{"compound": "GaTaO4", "space_group": "I41md", "system": "(110) surface, 11.6 Å film", "method": "HLE16", "computed E_gap [eV]": 2.83, "observed": "bulk GaTaO4 (P2/c): band gap = 4.61 eV (powder, diffuse reflectance)"}